Crystal  Space group  Method  Remark  Result  expt.
CrPO4  I41md  r2SCAN+U  -  largest atomic magnetic moment 2.34 μB; J_s 0.00 T; FM stabilisation energy against the most favourable competing order -13 meV per magnetic atom  CrPO4 (Cmcm): ordered moment = 2.55 μB (for Cr, 5 K, powder neutron diffraction)
barium titanium fluoride (BaTiF5)  Imma, orthorhombic  DFT-r2SCAN  -  largest atomic magnetic moment 0.69 μB; J_s 0.00 T; FM stabilisation energy against the most favourable competing order -1 meV per magnetic atom  -
manganese palladium phosphide (MnPdP)  P-62m, hexagonal  DFT-r2SCAN  -  largest atomic magnetic moment 3.89 μB; J_s 0.00 T; magnitude of the spin polarisation P at the Fermi energy 0.0 %; FM stabilisation energy against the most favourable competing order -8 meV per magnetic atom  -
U2Fe2Sn intermetallic  P4/mbm, tetragonal  DFT-r2SCAN  -  largest atomic magnetic moment 2.12 μB; J_s 0.14 T  -
MnU2O6  Immm  DFT-PBEsol  the magnetic order is undecided  largest atomic magnetic moment 4.16 μB; J_s 0.22 T; magnitude of the spin polarisation P at the Fermi energy 100 %; FM stabilisation energy against the most favourable competing order -2 meV per magnetic atom  -
potassium copper oxide (K4CuO4)  P-421c, tetragonal  DFT-r2SCAN  -  largest atomic magnetic moment 1.04 μB; J_s 0.22 T  -
copper fluoride (CuF3)  R-3c, rhombohedral  DFT-r2SCAN  -  largest atomic magnetic moment 1.13 μB; J_s 0.00 T; FM stabilisation energy against the most favourable competing order -156 meV per magnetic atom  -
lithium scandium antimonide (LiScSb)  F-43m, cubic  DFT-r2SCAN  -  largest atomic magnetic moment 0.25 μB; J_s 0.00 T; magnitude of the spin polarisation P at the Fermi energy 0.0 %; FM stabilisation energy against the most favourable competing order -4 meV per magnetic atom  -
copper manganese antimonide (Cu2MnSb)  R-3m, rhombohedral  DFT-r2SCAN  -  largest atomic magnetic moment 3.98 μB; J_s 0.00 T; magnitude of the spin polarisation P at the Fermi energy 0.0 %; FM stabilisation energy against the most favourable competing order -17 meV per magnetic atom  -
lithium iron oxide (Li5Fe4O9)  C2/m, monoclinic  r2SCAN+U  -  largest atomic magnetic moment 3.92 μB; J_s 0.07 T; FM stabilisation energy against the most favourable competing order -114 meV per magnetic atom  -
manganese sulfide (Mn5S6)  C2/m, monoclinic  DFT-r2SCAN  -  largest atomic magnetic moment 4.13 μB; J_s 0.00 T; magnitude of the spin polarisation P at the Fermi energy 0.0 %; FM stabilisation energy against the most favourable competing order -22.1 meV per magnetic atom  -
LiYRh3Ir  R3m  DFT-r2SCAN  the magnetic order is undecided  largest atomic magnetic moment 0.27 μB; J_s 0.07 T; magnitude of the spin polarisation P at the Fermi energy 7 %; FM stabilisation energy against the most favourable competing order 3 meV per magnetic atom  -
LiRu2Sn intermetallic  Fm-3m, cubic  DFT-r2SCAN  -  largest atomic magnetic moment 0.69 μB; J_s 0.29 T; magnitude of the spin polarisation P at the Fermi energy 65 %; FM stabilisation energy against the most favourable competing order 23 meV per magnetic atom  -
manganese iron phosphide (MnFe2P6)  Pnnm, orthorhombic  DFT-PBE  -  largest atomic magnetic moment 0.96 μB; FM stabilisation energy against the most favourable competing order 7 meV per magnetic atom  -
lithium iron oxide (LiFe3O4)  C2/m, monoclinic  r2SCAN+U  -  largest atomic magnetic moment 3.98 μB; J_s 0.00 T; FM stabilisation energy against the most favourable competing order -27 meV per magnetic atom  -
rubidium manganese vanadium fluoride (Rb2MnVF6)  P-6m2, hexagonal  r2SCAN+U  -  largest atomic magnetic moment 4.22 μB; J_s 0.00 T; FM stabilisation energy against the most favourable competing order -36.9 meV per magnetic atom  -